Computed values

crystal	space group	system	experiment	theory	remark	result
HgZnSeS	Cc	+2.4% uniaxial strain along [010]	-	WC	doubtful: the gap is so narrow that the bands may be crossed or inverted	calculated minimum direct band gap 0.099 eV
orthorhombic CaSe3	Aea2	-	-	ωB97X	-	calculated minimum direct band gap 5.564 eV
tetragonal Pb2Mg2SSe3	P4mm	-	-	hybrid DFT (HSE06)	-	calculated minimum direct band gap 1.450 eV
monoclinic CsAuSe3	C2/c	(001) surface, 10.6 Å thick	-	hybrid DFT (HSE06)	-	calculated minimum direct band gap 2.529 eV
monoclinic Cd5HgS3Te3	Cm	-	-	TPSSh	-	calculated minimum direct band gap 0.999 eV
K2TlPO4	Imm2	-	-	AM05	-	calculated minimum direct band gap 3.826 eV
CsAgSiF6	P312	-	-	DFT (PBEsol)	-	calculated minimum direct band gap 3.340 eV
kesterite Cu2ZnGeS4	-	-	band gap 2.11 eV (10 K, optical transmission)	DD-PBE0+SOC	-	calculated minimum direct band gap 1.672 eV
tetragonal CuBS2	I-42d	+1% strain along the [110] axis, no transverse cell relaxation	unstrained CuBS2 (I-42d): band gap 3.61 eV (powder, UV-Vis diffuse reflectance)	HISS	-	calculated minimum direct band gap 3.228 eV
tetragonal SnPbSi6	P-42m	-	-	hybrid DFT (HSE06)	-	calculated minimum direct band gap 0.336 eV; m_h* (harmonic average over directions) 0.149 m_e
Na2TeO3	P321	-	-	DFT (r2SCAN)	-	calculated minimum direct band gap 3.810 eV
K4ZnAsP	R3m	-	-	HSE06@PBE	-	calculated minimum direct band gap 1.526 eV
monoclinic AuCl3	P21/c	+1.5% (001) biaxial strain	-	revPBE0	-	calculated minimum direct band gap 3.301 eV; median photon energy of the optical transitions 7.950 eV
HgWO4	I41/a	-	-	hybrid DFT (HSE06)	-	calculated minimum direct band gap 3.569 eV
Li2SiS3	Cmc21	at 6 GPa	-	hybrid DFT (HSE06)	-	calculated minimum direct band gap 4.393 eV
rhombohedral BeCd6S7	R3m	-	-	GAM	-	calculated minimum direct band gap 1.637 eV